First-principles data

At the a learned potential, harmonic, at constant volume, on a structure that the potential relaxed and DFT didn't level, KCa4B3O9 (space group #38) shows a MLIP harmonic C_V(298 K) of 291 J/(mol K). According to a learned potential, harmonic, on a structure that the potential relaxed and DFT didn't, Gd2OsH6 (space group #225) (element: H) has an upper-to-lower edge frequency ratio of the lowest phonon band gap (machine-learning potential, 1 if no gap) of 3.74, a zero-point energy from a machine-learned potential of 136.4 meV per atom, a MLIP vibrational entropy S_vib at 298 K of 152.1 J/(mol K), an average vibrational frequency of H from a machine-learning potential of 1049 cm^-1 and an rms displacement of H along one axis at 298 K from a machine-learned potential of 0.160 Å. According to PET-OMAD-S (machine-learned potential), HfTa2C3 (space group #139) has a min. optical phonon freq. at Γ (imag. as negative) of 126.7 cm^-1, a coefficient of linear expansion at 300 K averaged over the three principal axes of 5.734 10⁻⁶/K, a heat-capacity-weighted average of the mode Grüneisen parameters at 300 K of 1.777, a C_p at 300 K of 112.02 J/(mol K) and an absolute entropy at 298.15 K of 129.84 J/(mol K). At the a learned potential, harmonic, on a structure that the potential relaxed and DFT didn't level, Cu3SbS3 (space group #148) shows an upper-to-lower edge frequency ratio of the lowest phonon band gap (machine-learning potential, 1 if no gap) of 1.12, a zero-point energy from a machine-learned potential of 32.5 meV per atom and a MLIP vibrational entropy S_vib at 298 K of 261.8 J/(mol K). Experimentally, Cu3SbS3 (phase not stated) has a standard entropy of 269.5 J/(mol K) (298 K, EMF). At the PET-OMAD-S (machine-learned potential) level, B2 TiOs shows a coefficient of linear expansion at 300 K averaged over the three principal axes of 6.963 10⁻⁶/K, a heat-capacity-weighted average of the mode Grüneisen parameters at 300 K of 1.842, a C_p at 300 K of 46.34 J/(mol K) and an absolute entropy at 298.15 K of 57.56 J/(mol K). At the PBEsol, harmonic level, BaAl2Te4 (space group #97) (element: Ba) shows a top-to-bottom frequency ratio of the lowest-lying gap in the PBEsol phonon spectrum (1 when there is no gap) of 1.79, a phonon zero-point energy (ZPE) with the PBEsol functional of 26.1 meV per atom, a phonon entropy at 298 K calculated with the PBEsol functional of 295.4 J/(mol K), a normalized first moment of the Ba partial phonon DOS (PBEsol) of 74 cm^-1, a PBEsol average force constant of barium of 50 N/m and a PBEsol rms displacement of Ba along one axis at 0 K of 0.0444 Å. According to PET-OMAD-S (machine-learned potential), Hf2Ge (space group #140) has a min. optical phonon freq. at Γ (imag. as negative) of 80.88 cm^-1, a coefficient of linear expansion at 300 K averaged over the three principal axes of 10.84 10⁻⁶/K, an α_⊥c(300 K) of 7.470 10⁻⁶/K, a linear expansion coefficient α_∥c at 300 K of 17.58 10⁻⁶/K, a heat-capacity-weighted average of the mode Grüneisen parameters at 300 K of 1.870 and a C_p at 300 K of 73.26 J/(mol K). According to DFT (PBEsol), cubic aluminium phosphide (AlP) has a coefficient of linear expansion at 300 K averaged over the three principal axes of 2.896 10⁻⁶/K, a heat-capacity-weighted average of the mode Grüneisen parameters at 300 K of 0.452, a C_p at 300 K of 41.32 J/(mol K) and an absolute entropy at 298.15 K of 42.46 J/(mol K). When AlP (F-43m) is measured, the linear thermal expansion coefficient is 4.5 10⁻⁶/K (zinc blende), the heat capacity is 42.04 J/(mol K) (298.15 K) and the standard entropy is 47 J/(mol K) (zinc blende, 298 K). At the a learned potential, quasi-harmonic to first order, at constant pressure, on a structure that the potential relaxed and DFT didn't level, MgRh6PbB (space group #216) shows a molar heat capacity C_p at 300 K using a machine-learning force field of 205.2 J/(mol K). According to PET-OMat, quasi-harmonic to first order, at constant pressure (on a structure that the potential relaxed and DFT didn't), lithium cobalt silicate (Li2CoSiO4) (space group #7) has a molar heat capacity C_p at 300 K using a machine-learning force field of 144.0 J/(mol K). According to PBEsol+DMFT at 600 K with a fixed double counting, pyrite-type nickel diselenide (NiSe2) (space group #205) (double counting: fixed, kelvin: 600) has an electronic heat capacity coefficient by DMFT of 9.3 mJ/(mol K²). Measurements on NiSe2 (Pa-3) find a Sommerfeld coefficient of 8.49 mJ/(mol K²) (by heat capacity). At the PBEsol, harmonic level, lithium zirconium nitride (Li2ZrN2) (space group #164) shows a top-to-bottom frequency ratio of the lowest-lying gap in the PBEsol phonon spectrum (1 when there is no gap) of 1, a phonon zero-point energy (ZPE) with the PBEsol functional of 77.1 meV per atom, a phonon entropy at 298 K calculated with the PBEsol functional of 70.5 J/(mol K) and a PBEsol harmonic phonon heat capacity C_V at 298 K of 89.0 J/(mol K).